{"formula": "trigonal manganese gallium sulfide (Mn2Ga2S5)", "sg": "#164", "xc": "r2SCAN+rVV10", "remark": "without LO-TO splitting", "highest optical phonon frequency at Γ [cm^-1]": 447, "measured": "highest zone-centre phonon = 432 cm⁻¹ (single crystal, Raman)"}
{"formula": "orthorhombic intermetallic Sc8Fe2Ag", "sg": "#44", "xc": "r2SCAN meta-GGA", "average QTAIM atomic volume of Sc [Å^3]": 14.5, "average QTAIM atomic volume of Fe [Å^3]": 37.6, "average QTAIM atomic volume of Ag [Å^3]": 37.9}
{"formula": "LaY0.5Lu0.5O3/Pb0.5Ba0.5HfO3 interface grown on LaY0.5Lu0.5O3(001)", "xc": "a dielectric-dependent hybrid + spin-orbit coupling", "remark": "this method failed a lab check: barrier for electrons", "conduction band offset of Pb0.5Ba0.5HfO3 with respect to LaY0.5Lu0.5O3 [eV]": -2.090}
{"formula": "zircon-type scandium vanadate", "sg": "#141", "case": "conduction electrons", "xc": "PBEsol on HSE06 bands", "transport effective mass along the a axis at room temperature [m_e]": 1.3, "conductivity effective mass m*_σ along c (T = 300 K) [m_e]": 0.87}
{"formula": "benitoite-type BaTiSi3O9", "xc": "optB86b-vdW", "calculated minimum direct band gap [eV]": 3.28}
{"formula": "rhombohedral aluminum gallium arsenide (Al2GaAs3)", "sg": "#146", "case": "on the lattice of Al2GaP3", "xc": "r2SCAN meta-GGA", "lowest optical-branch frequency at the BZ center (negative for an imaginary mode) [cm^-1]": 56.10, "average ε_∞": 8.669, "long-wavelength refractive index n_∞ averaged over polarisation directions": 2.944, "birefringence Δn (n_e − n_o)": 0.058}
{"formula": "rhombohedral intermetallic Sc4Ru2PdIn", "sg": "#166", "xc": "r2SCAN meta-GGA", "atomic volume [Å³/atom]": 17.9}
{"formula": "RbInSb", "sg": "C2/m", "xc": "r2SCAN+rVV10", "conduction-band density-of-states effective mass [m_e]": 0.25, "effective density of states in the conduction band at room temperature [cm⁻³]": 3.1e+18, "gap to the next-higher conduction band [eV]": 1.07, "effective mass (holes) [m_e]": 0.31, "valence-band density-of-states effective mass [m_e]": 0.73, "300 K effective density of valence-band states N_V [cm⁻³]": 1.6e+19}
{"formula": "orthorhombic silver bismuth antimonide (Ag2BiSb)", "sg": "#51", "case": "1 + 1 superlattice", "xc": "DFT (PBEsol)", "n(193 nm)": 0.811, "Im(ñ) at 193 nm": 1.938}
{"formula": "monoclinic zirconium titanium palladium telluride (Zr2TiPdTe8)", "sg": "#6", "case": "freestanding sheet, 1 layer", "xc": "r2SCAN+rVV10", "work function φ [eV]": 4.81}
{"formula": "orthorhombic lead manganese tin oxide (PbMn2SnO8)", "sg": "#65", "case": "at 300 K", "xc": "r2SCAN+U", "phonon frequency at which cumulative κ_lat reaches 50% of the total [cm^-1]": 88, "phonon frequency at which cumulative κ_lat reaches 90% of the total [cm^-1]": 263}
{"formula": "Co8PdS8", "sg": "Fm-3m", "xc": "r2SCAN meta-GGA", "remark": "metallic, and in good metals electrons carry most of the heat", "Pugh's ductility index (B/G)": 1.70, "P-wave velocity V_P [km s⁻¹]": 5.34, "shear-wave speed c_s [km s⁻¹]": 3.06, "v_m [km s⁻¹]": 3.40, "Debye temperature [K]": 416, "glass limit of κ_lat [W m⁻¹ K⁻¹]": 1.1}
{"formula": "tetragonal cesium calcium chloride (Cs2CaCl4)", "sg": "#139", "xc": "HSE06 hybrid DFT", "formation energy [eV/atom]": -2.33}
{"formula": "monoclinic strontium hafnium telluride (SrHfTe3)", "sg": "#12", "xc": "r2SCAN shifted to the HSE06 gap + spin-orbit coupling", "index of refraction at 589 nm for light polarized perpendicular to the ab-plane": 3.16, "RI at 589 nm (along b)": 4.11, "refractive index n_a at 589 nm": 4.30}
{"formula": "cubic intermetallic Sc12Ni6Sn", "sg": "#204", "xc": "r2SCAN meta-GGA", "magnitude of the Ni quadrupole coupling constant [MHz]": 30.4, "max. NQR freq. (Ni) [MHz]": 16.9, "tin electric field gradient (V_zz) [×10²¹ V/m²]": 0.00}
{"formula": "orthorhombic strontium manganese fluoride (SrMn2F6)", "sg": "#62", "case": "double counting: following, bands: pbesol, kelvin: 600", "xc": "PBEsol+DMFT at 600 K, paramagnetic", "paramagnetic DFT+DMFT gap [eV]": 6.08, "largest dynamically screened local magnetic moment along a single axis in the paramagnetic phase (DMFT) [μB]": 4.92, "largest instantaneous local magnetic moment along one axis from DMFT [μB]": 4.93}
{"formula": "ilmenite sodium bismuthate", "xc": "DD-RSH-CAM with spin-orbit coupling", "calculated band gap E_g [eV]": 3.59, "measured": "band gap = 2.62 eV"}
{"formula": "Sc2Te2Se", "sg": "P-1", "xc": "r2SCAN+rVV10", "remark": "without spin-orbit coupling", "calculated band gap E_g [eV]": 0.25}
{"formula": "hexagonal Rh2(SeO3)3", "sg": "#176", "case": "at 600 K", "xc": "r2SCAN meta-GGA", "lattice heat conductivity [W m⁻¹ K⁻¹]": 3.3, "phonon thermal conductivity of the isotopically pure crystal [W m⁻¹ K⁻¹]": 3.3, "κ_ph with boundary scattering for 100 nm grains [W m⁻¹ K⁻¹]": 2.3, "lattice component of thermal diffusivity [mm²/s]": 1.2, "constant-volume heat capacity [MJ/(m³ K)]": 2.66, "heat-capacity-weighted phonon–phonon linewidth in per cent of frequency": 4.2}
{"formula": "B19 MoRh", "case": "-1.2% uniaxial strain along [100]", "xc": "v2-sregTM", "DOS within ~0.2 eV of E_F [states/eV per atom]": 0.822, "mean Fermi speed [10⁵ m/s]": 4.913}
{"formula": "hexagonal BaHOI", "sg": "#186", "xc": "optB88-vdW", "directionally averaged hole effective mass (harmonic mean) [m_e]": 1.110}
{"formula": "orthorhombic manganese silicide (Mn8Si)", "sg": "#42", "xc": "r2SCAN meta-GGA", "shortest Mn–Si bond length [Å]": 2.56, "first-neighbor distance r(Mn–Mn) [Å]": 2.58}
{"formula": "monoclinic rubidium lithium lead oxide (Rb2Li2PbO4)", "sg": "#12", "xc": "r2SCAN meta-GGA", "conduction-band effective mass along b [m_e]": 0.43, "effective mass m_n* for electrons 4° away from the a axis [m_e]": 0.47, "effective electron mass at 4° to the ab-plane normal [m_e]": 0.62}
{"formula": "tetragonal strontium platinum gold nitride (Sr2PtAuN)", "sg": "#123", "xc": "r2SCAN meta-GGA", "Sr 4d projected DOS at the Fermi level (states/eV per Sr atom)": 0.37, "Pt 5d projected DOS at the Fermi level (states/eV per Pt atom)": 0.33, "Au 5d projected DOS at the Fermi level (states/eV per Au atom)": 0.023, "N 2p projected DOS at the Fermi level (states/eV per N atom)": 0.29}